Experimental results

Task: give the experimental result for KAuF4 (KBrF4 type, I4/mcm, Z = 4, X-ray powder diffraction).
Answer: unit cell volume 408 Å³

Task: give the experimental result for Cs2KBiCl6 (Fm-3m, 40 atoms per cell, powder, joint X-ray and neutron Rietveld refinement).
Answer: unit cell volume 1360 Å³

Task: give the experimental result for KPd2O3 (R-3m, hexagonal axes, 36 atoms per cell, 293 K, diffraction).
Answer: unit cell volume 600 Å³

Q: What unit cell volume has been measured for ZrVP (Pnma, 12 atoms per cell, diffraction)?
A: 185 Å³.

Q: What unit cell volume has been measured for GeO2 (rutile, P42/mnm, Z = 2)?
A: 55 Å³.

Q: What unit cell volume has been measured for OsI3 (P63/mcm, 8 atoms per cell, powder)?
A: 260 Å³.

Task: give the experimental result for CdSnP2 (chalcopyrite, I-42d, 16 atoms per cell, 298 K).
Answer: unit cell volume 401 Å³

Task: give the experimental result for ZnO (wurtzite, P63mc, Z = 2, 298 K, time-of-flight neutron powder diffraction).
Answer: unit cell volume 48 Å³

Q: What unit cell volume has been measured for C10H8Cl4N2Pt (P-1, 25 atoms per cell, 150 K, diffraction)?
A: 319 Å³.

Task: give the experimental result for ZnAl2O4 (spinel, Fd-3m, 56 atoms per cell, quenched from 1473 K, X-ray diffraction).
Answer: unit cell volume 529 Å³

Q: What unit cell volume has been measured for ThMo2O8 (P-3, Z = 9, diffraction)?
A: 1670 Å³.

Task: give the experimental result for HfO2 (cubic, Fm-3m, 12 atoms per cell).
Answer: unit cell volume 135 Å³

Q: What unit cell volume has been measured for Fe (bcc, Im-3m, 2 atoms per cell, 298 K)?
A: 23 Å³.

Task: give the experimental result for Mg2Th (C36, P63/mmc, 24 atoms per cell, phase stable at and below 700 C).
Answer: unit cell volume 630 Å³

Task: give the experimental result for ZrTe (P63/mmc, 4 atoms per cell, diffraction).
Answer: unit cell volume 91 Å³

Task: give the experimental result for Mg24Dy5 (αMn type, I-43m, 58 atoms per cell).
Answer: unit cell volume 1420 Å³